Simulation summary

At the SevenNet-l3i5 (machine-learned potential) level, Li2SnGeSeS3 (space group Cm) shows a volume of 23 Å³ per atom.

According to r2SCAN+rVV10, K<sub>2</sub>CaSi<sub>4</sub>O<sub>10</sub> (space group P-1, triclinic) has a volume of 15 Å³ per atom.

According to SCAN+rVV10, ordered CdS<sub>0.2</sub>Se<sub>0.2</sub>Te<sub>0.6</sub> (space group R3m, rhombohedral) has a volume of 31 Å³ per atom.

At the r2SCAN meta-GGA level, Pd<sub>8</sub>AgZn<sub>2</sub> (space group C2/m, monoclinic) shows a volume of 15 Å³ per atom.

According to PET-MAD-S 1.6 (machine-learned potential), zinc-blende CdSe (space group F-43m) (-1% biaxial strain in the (110) plane) has a volume of 29 Å³ per atom. When unstrained CdSe (P63mc) is measured, the volume is 28.05 Å³/atom (diffraction).

At the rVV10 level, SbNS<sub>2</sub>F<sub>6</sub> (space group C2/m, monoclinic) (P = 1 GPa) shows a volume of 16 Å³ per atom.

According to r2SCAN meta-GGA, EuAg<sub>2</sub>InS<sub>4</sub> (space group I-42m, tetragonal) has a volume of 23 Å³ per atom.

According to PET-MAD-S 1.6 (machine-learned potential), SrIr2P2 (space group I4/mmm) (-1.5% uniaxial strain along [110]) has a volume of 19 Å³ per atom.

According to rVV10, HgAsP (space group P3m1, trigonal) has a volume of 26 Å³ per atom.

According to DFT (PBEsol), LiZnN (space group F-43m) has a volume of 10 Å³ per atom. Experimentally, it has a volume of 9.67 Å³/atom (diffraction).

At the DFT-LDA level, CoI<sub>3</sub> (space group C2/m, monoclinic) (uniaxial strain ∥ [010]: -0.8%) shows a volume of 27 Å³ per atom.

According to r2SCAN meta-GGA, VMn<sub>4</sub>Al<sub>3</sub> (space group P4/mmm, tetragonal) has a volume of 14 Å³ per atom.

At the r2SCAN meta-GGA level, Y<sub>2</sub>IrAl (space group P2<sub>1</sub>/m, monoclinic) shows a volume of 23 Å³ per atom.

At the r2SCAN meta-GGA level, BaNi<sub>2</sub>P<sub>2</sub> (space group I4/mmm, tetragonal) shows a volume of 18 Å³ per atom.

At the r2SCAN meta-GGA level, ScCo<sub>2</sub>Al (space group Fm-3m, cubic) shows a volume of 13 Å³ per atom.

At the DFT (PBEsol) level, Cu<sub>2</sub>CdGeSeTe<sub>3</sub> (space group Cm, monoclinic) ((001) in-plane biaxial strain of +0.75%) shows a volume of 27 Å³ per atom.

At the r2SCAN+rVV10 level, PbZnInBr<sub>5</sub> (space group C2/c, monoclinic) shows a volume of 34 Å³ per atom.

At the r2SCAN+U level, CsNiTiOF<sub>5</sub> (space group Imma, orthorhombic) shows a volume of 15 Å³ per atom.

According to r2SCAN+rVV10, Ag<sub>2</sub>GeSe<sub>2</sub>S (space group Cmc2<sub>1</sub>, orthorhombic) has a volume of 24 Å³ per atom.

At the r2SCAN meta-GGA level, Sr<sub>2</sub>LaBiO<sub>6</sub> (space group C2/m, monoclinic) shows a volume of 16 Å³ per atom.

At the r2SCAN meta-GGA level, Dy4MgRu (space group F-43m) shows a volume of 26 Å³ per atom.

At the r2SCAN meta-GGA level, Y<sub>3</sub>Pd<sub>2</sub>Zn<sub>4</sub> (space group C2/m, monoclinic) shows a volume of 20 Å³ per atom.

According to r2SCAN meta-GGA, ordered Y<sub>2</sub>Hf<sub>0.5</sub>Zr<sub>0.5</sub>N<sub>3</sub> (space group C2/m, monoclinic) has a volume of 14 Å³ per atom.

According to r2SCAN meta-GGA, ordered Mg<sub>0.5</sub>Zn<sub>0.5</sub>Al<sub>3</sub> (space group Amm2, orthorhombic) has a volume of 16 Å³ per atom.